Simulation summary

According to r2SCAN, MnCN2 [R-3m, rhombohedral] (absolute temperature 600 K) has a κ_L along a of 3.5 W/m-K, a b-direction phonon thermal conductivity k_ph of 3.5 W/m-K and a κ_L,c of 5.7 W/m-K. At the r2SCAN level, Sr3Pd4Ge2 [C2/m] shows a R(450 nm) of 43 %, a R(550 nm) of 49 %, a R(633 nm) of 51 % and a R(650 nm) of 51 %. According to r²SCAN with HSE06 band edges, Nb incorporated on the W sublattice (Nb_{W}) in HfW2O8 [P213, cubic] (4a (0.85, 0.85, 0.85)) (remark: further charges may be stable) has a full width at half maximum of the emission band at 300 K for electron capture at charge 0 of 0.75 eV. According to r2SCAN, Mg2AgAu [P4/mmm, tetragonal] has a Fermi-level DOS including spin-orbit effects of 0.28 per eV per atom. According to optB86b-vdW, Ru2RhPt [P2/m, monoclinic] has a heat of formation of 0.06 eV atom⁻¹. At the PBEsol level, Hg2AuCu [P4/mmm, tetragonal] shows a volume of 17.5 A^3/atom. At the r2SCAN level, CuInS2 [R3m, rhombohedral] shows a volume of 19.6 A^3/atom. Measurements on CuInS2 (I-42d) find a volume of 21.22 Å³/atom (diffraction). At the r²SCAN+rVV10 level, CsNa2Pb2Br7 [I4/mmm, tetragonal] shows a mean Bader effective charge Q_B of Cs of 0.89 e, a mean Bader effective charge Q_B of Na of 0.88 e, a mean Bader effective charge Q_B of Pb of 1.18 e and a mean Bader effective charge Q_B of Br of -0.72 e. According to r2SCAN, TiNbSi [Pnma, orthorhombic] has a (ρλ)_max (worst transport axis) of 25.4 ×10⁻¹⁶ Ω m². At the PBEsol level, Cs2Mg2KTlTe4 [Cm, monoclinic] (remark: doubtful) shows a hole effective mass (harmonic mean over directions) of 0.675 m0. At the r2SCAN level, DyNi2Si2 [I4/mmm, tetragonal] shows a first-neighbor distance r(Ni–Si) of 2.29 Å and a first-neighbor distance r(Dy–Si) of 3.04 Å. At the r2SCAN level, Nb2Mo3O14 [Pmn21, orthorhombic] shows a B_0 of 127 GPa. According to r2SCAN, Cu2Al [Cmcm, orthorhombic] has a Drude plasma energy ħΩ_p of 7.77 eV, an rms electron group velocity at E_F of 10.4 ×10⁵ m/s, a figure of merit ρ_0λ of 8.75 ×10⁻¹⁶ Ω m², a lowest plasma frequency ω_p of 7.13 eV, a largest principal value of ω_p of 8.27 eV and a ρ × λ (best axis) of 7.98 ×10⁻¹⁶ Ω m². According to HSE06, Yb(BH4)2 [P42/m, tetragonal] has a calculated minimum vertical gap between the valence and conduction bands of 3.40 eV, a calculated fundamental gap including spin–orbit effects of 2.77 eV and a calculated SOC-corrected minimum direct gap of 2.78 eV. According to r²SCAN+U+rVV10, HgMnBr3 [C2/m, monoclinic] has an electron DOS effective mass of 2.0 m0, an effective density of states in the conduction band at 300 K of 7.3e+19 cm⁻³, an E(next same-spin CB) − E(lowest CB) of 0.28 eV, an effective mass of holes of 3.3 m0, a hole DOS effective mass of 6.0 m0 and an effective density of states at the valence band edge at 300 K of 3.7e+20 cm⁻³. At the SevenNet-l3i5 (machine-learned potential) level, NpSb2 [Cmce, orthorhombic] shows a volume of 27.2 A^3/atom. According to HSE06, Zn2Fe3RhO8 [R-3m] has a largest sphere-integrated Fe moment magnitude of 4.06 μ_B and a largest sphere-integrated O moment magnitude of 0.29 μ_B. At the r2SCAN level, ZrPtCu [I4mm] shows a size of the Cu NMR quadrupolar coupling C_Q of 7.56 MHz and a highest nuclear quadrupole resonance frequency of copper of 3.78 MHz. According to r²SCAN+rVV10, rock-salt InSe [Fm-3m, cubic] has a minimum plasma frequency over polarization directions of 6.66 eV, an intermediate principal plasma energy normalized to the largest of 1, a flat-surface absorptance averaged over the solar spectrum of 36 %, a luminous transmittance in daylight (200 nm film) of 33 %, a localized surface plasmon resonance quality factor −ε_1/ε_2 at 555 nm of 0.00 and a R(555 nm) of 15 %. According to HSE06, ZnInAsTe [Pmn21, orthorhombic] has a net magnetization of 0.00 μB per atom. At the r2SCAN level, Y2MgCo2 [P4/mbm, tetragonal] shows a bandwidth of hyperbolic dispersion of 0.00 eV and a mean ε2 over 800–2500 nm (interband only, no Drude term) of 42. According to r2SCAN, PdPtZn4 [C2/m, monoclinic] has a bare intraband plasma frequency ħω_p of 7.65 eV, a lowest unscreened intraband plasma energy over electric-field directions of 6.03 eV, an energy of the lowest-lying plasmon of 14.18 eV, a localized surface plasmon resonance quality factor −ε_1/ε_2 at 633 nm of 1.2, a solar-weighted absorptance of an optically thick sample of 29 % and a visible transmittance T_vis at a film thickness of 10 nm of 41 %. At the r²SCAN+rVV10 shifted to the HSE06 gap level, TlMgSbCl6 [P312] shows an index of refraction at 589 nm for light polarized perpendicular to the c-axis of 2.05 and a c-axis refractive index at 589 nm of 2.03. According to r2SCAN, CoRhIr2 [C2/m, monoclinic] has a calculated fundamental gap including spin–orbit effects of 0.00 eV. According to r2SCAN, LiEuAs [Pnma] has an elastic shear modulus of 32.4 GPa, a Young's modulus of elasticity of 77.9 GPa, a Poisson's ratio (μ) of 0.20, a calculated density of 5.91 g/cm^3, a B of 41.8 GPa and an A^U of 0.96. According to HSE06, GeAs2 [Pbam, orthorhombic] has a calculated minimum vertical gap between the valence and conduction bands of 1.33 eV. In the lab, GeAs2 (Pbam) shows a band gap of 1.06 eV. According to r2SCAN, RbZn2(BO3)Cl2 [R32, rhombohedral] (absolute temperature 300 K) has a cubic anharmonic force as a percentage of the harmonic force at classical thermal displacements of 18. At the r2SCAN level, YCu2Si2 [P4/nmm, tetragonal] shows a PDOS(E_F) of yttrium 4d orbitals per eV per atom of Y of 0.47, a PDOS(E_F) of copper 3d orbitals per eV per atom of Cu of 0.12 and a PDOS(E_F) of silicon 3p orbitals per eV per atom of Si of 0.32. According to HSE06, CuMoO4 [Cmcm] has a high-frequency dielectric constant ε_∞ of 3.92, an index of refraction of 1.98, a birefringence magnitude of 0.145, a below-bandgap Fresnel reflectance of 0.108 and an α_el of 9.01 Å³ per formula unit. According to r2SCAN, Rh2TiIn [I4/mmm, tetragonal] has a g(E_F) of 0.31 per eV per atom. According to r²SCAN with spin–orbit coupling, Ba2AlTeO6 [R-3m] has a valence-band spin-splitting energy of 0.00 meV, a spin-splitting coefficient α_VB of 0.00 eV Å, a conduction-band spin splitting Δ_c of 0.00 meV and a linear spin-splitting coefficient of the conduction band of 0.00 eV Å. According to r2SCAN, the 193Ir Mössbauer effect in Rh2IrPt9 [P4/mmm, tetragonal] has an isomer shift (IS) at the Ir site relative to Ir metal of -0.71 mm/s.